formula	space group	case	experimental value	method	remark	result
BaCdAsH	P4/nmm	at the lattice parameters of BaMgAsH	-	DFT-PBEsol	-	lowest optical phonon at the zone centre (negative if imaginary) 63.64 cm⁻¹
Ir2Pd3	R-3m	-	-	DFT-r2SCAN	-	reflectance (450 nm) 72 %; reflectance (550 nm) 76 %; reflectance (633 nm) 78 %; reflectance (650 nm) 79 %
NaRu(PO4)2	R-3	-	-	DFT-r2SCAN	-	computed least direct gap 1.00 eV
CoNi	P4/mmm	SL with (m, n) = (3, 3)	CoNi (Fm-3m): ordered moment = 1.8 μB (for Co, neutron diffraction)	TM	-	density of states within about 0.4 eV of the Fermi level 1.094 states/eV per atom; spin polarisation near the Fermi level -70.01 %; largest spin moment on one atom 1.738 μB
V2MoO8	Pmn21	spin-restricted	V2MoO8 (Cmm2): volume = 13.18 Å³/atom (diffraction)	r2SCAN+rVV10	-	volume 12.9 Å³ per atom
a-Si–Zr–O–N (34.1 at.% Si, 2.2 at.% Zr, 45.9 at.% O and 17.8 at.% N)	-	-	-	DFT-r2SCAN	a learned potential made the glass	static dielectric constant 5.574
NiAs-type AuSn	-	dilute Zn dopant	-	DFT-r2SCAN	it replaces Sn; with a chemical potential of -0.26 eV for the replaced atom	heat of solution from its element -0.24 eV
LaYAs2Te2	P21/m	SL with (m, n) = (2, 2)	-	PET-MAD-S 1.6 (machine-learned potential)	-	volume 27.6 Å³ per atom
ordered Hf0.25Zr0.75Ag2	Immm	at the lattice parameters of HfZr3Pd8	-	DFT-HSE06	-	computed band gap 0.00 eV
ZnNi2F6	P42/mnm	-	-	r2SCAN+U	-	volume 11.3 Å³ per atom
Ca2Au5Zn5	Pmmm	(013) surface	-	DFT-r2SCAN	-	surface energy 0.93 J/m²
Li4Cu3MnO8	R-3m	-	-	r2SCAN+U	-	states at the Fermi level per eV per atom of its element (Cu 3d) 0.66; states at the Fermi level per eV per atom of its element (Mn 3d) 0.007; states at the Fermi level per eV per atom of its element (O 2p) 0.26